Computed values

crystal & space group & case & measured & method & volume [Å³/atom] \\
\hline
Li$_2$MnBeP$_2$ & P4/nmm & - & - & r2SCAN+rVV10 & 14.7 \\
K$_2$PdBr$_4$ & P4/mmm & uniaxial [001] strain of +2% & unstrained K2PdBr4 (P4/mmm): volume 33.79 Å³/atom (diffraction) & DFT (PBEsol) & 33.5 \\
Lu$_2$HfRe$_5$Al & C2/c & - & - & r2SCAN meta-GGA & 17.6 \\
chalcopyrite Ga$_{0.5}$Al$_{0.5}$N & - & - & - & DFT (PBEsol) & 10.9 \\
zinc-blende GaP & F-43m & -0.8% biaxial strain in the (001) plane & unstrained GaP (F-43m): volume 20.24 Å³/atom (diffraction) & revTPSS & 20.1 \\
EuRh$_2$As$_2$ & I4/mmm & - & - & r2SCAN meta-GGA & 19.1 \\
Ta & Im$\bar{3}$m & +1% (001) biaxial strain & unstrained Ta (Im-3m): volume 18.01 Å³/atom (diffraction) & DFT (PBE) & 18.4 \\
NbVF$_6$ & P$\bar{1}$ & - & - & r2SCAN meta-GGA & 14.4 \\
BaCu2S2 & I4/mmm & - & BaCu2S2 (Pnma): volume 19.67 Å³/atom (diffraction) & DFT (PBE) & 19.4 \\
LiNdS$_2$ & P4/nmm & - & - & r2SCAN meta-GGA & 23.6 \\
perovskite KTaO$_3$ & - & -2% (001) biaxial strain & unstrained KTaO3 (Pm-3m): volume 12.69 Å³/atom (298 K, diffraction) & LAK & 12.5 \\
ordered BSe$_{0.5}$S$_{0.5}$ & R3m & - & - & r2SCAN meta-GGA & 15.8 \\